DFT results

Formula	Space group	Functional	Remark	Result	expt.
GaSiPN4	I212121, No. 24	first-order quasi-harmonic phonons in HSE06 (with r²SCAN's k-mesh correction)	-	mean linear thermal expansion at 300 K by HSE06 1.9 10⁻⁶/K; mean linear thermal expansion from 300 to 1000 K by HSE06 3.4 10⁻⁶/K; mean Grüneisen parameter at 300 K by HSE06 0.60; thermal pressure coefficient at 300 K by HSE06 1.42 MPa/K; Reuss bulk modulus at 300 K by HSE06 247.8 GPa; heat capacity at constant pressure at 300 K by HSE06 98.7 J/(mol K)	-
CuZrNS	R-3m	first-order quasi-harmonic phonons in HSE06 (with r²SCAN's k-mesh correction)	-	mean linear thermal expansion at 300 K by HSE06 11.8 10⁻⁶/K; mean linear thermal expansion from 300 to 1000 K by HSE06 12.8 10⁻⁶/K; mean Grüneisen parameter at 300 K by HSE06 2.01; thermal pressure coefficient at 300 K by HSE06 4.91 MPa/K; Reuss bulk modulus at 300 K by HSE06 134.6 GPa; heat capacity at constant pressure at 300 K by HSE06 86.0 J/(mol K)	-
AgAsO3	R-3	first-order quasi-harmonic phonons in HSE06 (with r²SCAN's k-mesh correction)	-	mean linear thermal expansion at 300 K by HSE06 10.1 10⁻⁶/K; mean linear thermal expansion from 300 to 1000 K by HSE06 11.4 10⁻⁶/K; mean Grüneisen parameter at 300 K by HSE06 1.22; thermal pressure coefficient at 300 K by HSE06 3.06 MPa/K; Reuss bulk modulus at 300 K by HSE06 94.9 GPa; heat capacity at constant pressure at 300 K by HSE06 92.5 J/(mol K)	-
Cu2MgSiSe4	Pmn21, No. 31	first-order quasi-harmonic phonons in HSE06 (with r²SCAN's k-mesh correction)	-	mean linear thermal expansion at 300 K by HSE06 10.5 10⁻⁶/K; mean linear thermal expansion from 300 to 1000 K by HSE06 11.2 10⁻⁶/K; mean Grüneisen parameter at 300 K by HSE06 1.09; thermal pressure coefficient at 300 K by HSE06 1.86 MPa/K; Reuss bulk modulus at 300 K by HSE06 57.3 GPa; heat capacity at constant pressure at 300 K by HSE06 186.4 J/(mol K)	-
Ba3(BO3)As	P63/mmc, No. 194	first-order quasi-harmonic phonons in HSE06 (with r²SCAN's k-mesh correction)	-	mean linear thermal expansion at 300 K by HSE06 14.6 10⁻⁶/K; mean Grüneisen parameter at 300 K by HSE06 1.38; thermal pressure coefficient at 300 K by HSE06 1.98 MPa/K; Reuss bulk modulus at 300 K by HSE06 43.8 GPa; heat capacity at constant pressure at 300 K by HSE06 162.4 J/(mol K); volume at 300 K with vibrations by HSE06 23.38 Å³ per atom	volume 22.50 Å³/atom (diffraction)
Nb3S2	I4/mmm	first-order quasi-harmonic phonons in HSE06+D3 (with r²SCAN's k-mesh correction)	relaxed again to a c axis 7% shorter than its try's	mean linear thermal expansion at 300 K by HSE06 8.35 10⁻⁶/K; mean linear thermal expansion from 300 to 1000 K by HSE06 9.0 10⁻⁶/K; mean Grüneisen parameter at 300 K by HSE06 1.60; thermal pressure coefficient at 300 K by HSE06 3.85 MPa/K; heat capacity at constant pressure at 300 K by HSE06 114.0 J/(mol K)	-
La3Si6N11	P4bm	first-order quasi-harmonic phonons in HSE06 (with r²SCAN's k-mesh correction)	-	mean linear thermal expansion at 300 K by HSE06 3.1 10⁻⁶/K; mean linear thermal expansion from 300 to 1000 K by HSE06 4.4 10⁻⁶/K; mean Grüneisen parameter at 300 K by HSE06 0.71; thermal pressure coefficient at 300 K by HSE06 1.47 MPa/K; Reuss bulk modulus at 300 K by HSE06 159.5 GPa; heat capacity at constant pressure at 300 K by HSE06 314 J/(mol K)	-
La3Ge6N11	P4bm	first-order quasi-harmonic phonons in HSE06 (with r²SCAN's k-mesh correction)	-	mean linear thermal expansion at 300 K by HSE06 4.4 10⁻⁶/K; mean linear thermal expansion from 300 to 1000 K by HSE06 5.6 10⁻⁶/K; mean Grüneisen parameter at 300 K by HSE06 0.72; thermal pressure coefficient at 300 K by HSE06 1.52 MPa/K; Reuss bulk modulus at 300 K by HSE06 114.6 GPa; heat capacity at constant pressure at 300 K by HSE06 362 J/(mol K)	-
Ga3AlN4	Pm	first-order quasi-harmonic phonons in HSE06 (with r²SCAN's k-mesh correction)	-	mean linear thermal expansion at 300 K by HSE06 3.5 10⁻⁶/K; mean linear thermal expansion from 300 to 1000 K by HSE06 5.1 10⁻⁶/K; mean Grüneisen parameter at 300 K by HSE06 0.83; thermal pressure coefficient at 300 K by HSE06 2.08 MPa/K; Reuss bulk modulus at 300 K by HSE06 196.9 GPa; heat capacity at constant pressure at 300 K by HSE06 135.2 J/(mol K)	-
monoclinic wolframite ScNbO4	-	first-order quasi-harmonic phonons in HSE06 (with r²SCAN's k-mesh correction)	-	mean linear thermal expansion at 300 K by HSE06 4.5 10⁻⁶/K; mean linear thermal expansion from 300 to 1000 K by HSE06 5.8 10⁻⁶/K; mean Grüneisen parameter at 300 K by HSE06 0.92; thermal pressure coefficient at 300 K by HSE06 2.45 MPa/K; Reuss bulk modulus at 300 K by HSE06 180.4 GPa; heat capacity at constant pressure at 300 K by HSE06 112.2 J/(mol K)	-
ordered Mg0.5Hg0.5Te	I-42d, No. 122	first-order quasi-harmonic phonons in HSE06 (with r²SCAN's k-mesh correction)	-	mean linear thermal expansion at 300 K by HSE06 6.8 10⁻⁶/K; mean linear thermal expansion from 300 to 1000 K by HSE06 7.2 10⁻⁶/K; mean Grüneisen parameter at 300 K by HSE06 0.67; thermal pressure coefficient at 300 K by HSE06 0.77 MPa/K; Reuss bulk modulus at 300 K by HSE06 37.6 GPa; heat capacity at constant pressure at 300 K by HSE06 48.2 J/(mol K)	-
Mg4Si6O6N6Te	P-43m, No. 215	first-order quasi-harmonic phonons in HSE06 (with r²SCAN's k-mesh correction)	-	mean linear thermal expansion at 300 K by HSE06 3.6 10⁻⁶/K; mean linear thermal expansion from 300 to 1000 K by HSE06 5.1 10⁻⁶/K; mean Grüneisen parameter at 300 K by HSE06 0.68; thermal pressure coefficient at 300 K by HSE06 1.29 MPa/K; Reuss bulk modulus at 300 K by HSE06 118.4 GPa; heat capacity at constant pressure at 300 K by HSE06 366 J/(mol K)	-